With an independent-particle absorption spectrum (r2SCAN, shifted to HSE06's gap), we obtain for thortveitite-type Cd2As2O7 [C2/m] (remark: by direct transitions alone, 0.58 eV above the indirect gap) an absorption onset (α = 1 μm⁻¹) of 4.28 eV. Calculations on h-BN [P63/mmc] (-2% biaxial strain parallel to (0001)) with rev-vdW-DF2 yield a calculated smallest direct gap of 3.679 eV. In the lab, BN (hexagonal (h-BN), P63/mmc) shows a smallest direct gap of 6.4 eV (film, 300 K, photocurrent spectroscopy). Calculations on RhAgO2 [R-3m] with SCAN yield a ΔHf of -0.67 eV per atom. Calculations on Cr3LiO8 [C2/m] with r2SCAN+U yield a ΔHf of -1.92 eV per atom. With r2SCAN+U, we obtain for KV2O5 [Cmme] an atomic volume of 16.6 Å³ per atom. Calculations on PdK3P2I [Cmcm] with r2SCAN+rVV10 yield a ΔHf of -0.90 eV per atom. With r²SCAN, we obtain for Al2OsW3Si6 [P4/mmm] a net spin moment of 0.00 μB/atom. With the RPA on the volume (on PBEsol's orbitals), we obtain for HgMg3Se4 [P-43m] a volume in the random-phase approximation of 26.74 Å³ per atom. Calculations on Fe4CdCuO8 [Cm] with r2SCAN+U yield an atomic volume of 11.3 Å³ per atom. Calculations on ZrCl3 [R-3c] with r2SCAN+D4 yield a maximum magnetic moment on an individual atom of 0.58 μ_B, a μ0M of 0.12 T, a spin polarization ratio at the Fermi energy (absolute value) of 100 % and an energetic preference for ferromagnetism over the lowest-lying alternative ordering of 9 meV per magnetic atom. Calculations on Bi2Mg2Ca [P-3m1] with r²SCAN yield a ΔHf of -0.70 eV per atom. With PBEsol+D3(BJ), we obtain for cubic Li3Sb (-1.6% biaxial strain parallel to (001)) a hole effective mass (harmonic mean over directions) of 0.258 mₑ, an E_strained − E_unstrained of 1.613 meV atom⁻¹ and a mean in-plane stress σ∥ (positive = tensile) of -0.991 GPa.